DFT results

| Crystal | Space group | expt. | Method | Remark | Magnetization M [μ_B/atom] |
|---|---|---|---|---|---|
| PtNi2CuCo4 | P4mm | - | GGA-PBEsol | - | 1.05 |
| Sr5Au2Ga | I4/mcm | - | r2SCAN meta-GGA | - | 0.03 |
| Ir2Zn3Sn5 | P1 | - | r2SCAN meta-GGA | - | 0.00 |
| ZnZr6Cl12 | R-3 | - | r2SCAN meta-GGA | - | 0.00 |
| LiAl5S8 | P-4 | - | r2SCAN meta-GGA | - | 0.00 |
| URhAl | P-62m | saturation moment per atom = 0.35 μB (single crystal, 2 K, SQUID magnetometry) | GGA-PBEsol | - | 0.59 |
| SnIrS4 | P2_1/m | - | r2SCAN+rVV10 | - | 0.00 |
| elpasolite Cs2LiYCl6 | Fm-3m | - | r2SCAN+rVV10 | - | 0.00 |
| Zr3Zn3O | Fd-3m | - | r2SCAN meta-GGA | - | 0.05 |
| Pr2O2Te | I4/mmm | - | HSE06 hybrid DFT | 4f moments left out | 0.00 |
| La6AuN | R-3 | - | r2SCAN meta-GGA | - | 0.24 |
| NbI3 | C2/m | - | r2SCAN+rVV10 | - | 0.00 |
| ZnReO3F3 | Pmn21 | - | r2SCAN+rVV10 | - | 0.00 |
| Ba3HfTa2S9 | P63/mmc | - | r2SCAN meta-GGA | - | 0.00 |
| Bi2(O2)F6 | P2_1/c | - | r2SCAN meta-GGA | - | 0.00 |
| Hg3TaSe2F6 | C2/m | - | r2SCAN+rVV10 | - | 0.00 |